Calculated properties

compound; symmetry; method; result; experiment
NaAu2Ga4; Pnma; DFT (r2SCAN); volume 19.1 Å³/atom; volume = 19.05 Å³/atom (293 K, diffraction)
ZrNbCu2Sn4; #99; DFT (r2SCAN); mean interband ε″ (800–2500 nm) 33; -